Calculated properties

crystal; symmetry; system; theory; volume [Å³/atom]; expt.
Pd8SnTe2; Cm; -; r2SCAN; 17; -
La2Sn5; Cmmm; -; r2SCAN+rVV10; 28; volume = 27.70 Å³/atom (293 K, diffraction)
La12Si5Bi; Immm; -; r2SCAN; 31; -
ScMn2B6; Immm; -; r2SCAN; 9; -
Mg2TaN2; P-3m1; -; vdW-DF-cx; 12; -
Sr5N2Se2; C2/m; biaxial ε∥ = -3%, (001) plane; PBEsol; 25; -
ZnSnP2; P-3m1; -; PBEsol; 22; -
ordered Ga0.4Al0.6Sb; I-4m2; -; vdW-DF3-opt1; 29; -
LuGaO; R-3; -; r2SCAN; 16; -
Pb4HfZr3S12; Pm; -; HSE06; 25; -
CaCF; C2/m; -; r2SCAN; 15; -
CaIr; P6_3/mmc; -; r2SCAN; 24; -
Ba4Pa3VO12; Im-3m; -; r2SCAN; 17; -
Mn3Ge; P6_3/mmc; at 8 GPa; SOGGA; 11; -
Ag2Ga2SSe3; C2; -; r2SCAN; 24; -
LiMgAs; F-43m; -; LDA; 19; -
Pd6PbSn; P4/mmm; -; r2SCAN; 16; -
L21 Ni2ZnGe; -; -; r2SCAN; 12; -
Ni3(BO3)2 (trinickel diborate); Pnnm; -; HSEsol; 9; volume = 9.07 Å³/atom (diffraction)
Sc3Ir; Cmcm; -; optB86b-vdW; 21; -
Cu2Bi2ZrO4SeS; Cmcm; -; r2SCAN; 15; -
Sc6C2AsSe3; C2/m; -; r2SCAN; 18; -
ScSeF; Cmcm; -; PBEsol; 18; -
TaAsTe; Immm; -; r2SCAN; 21; -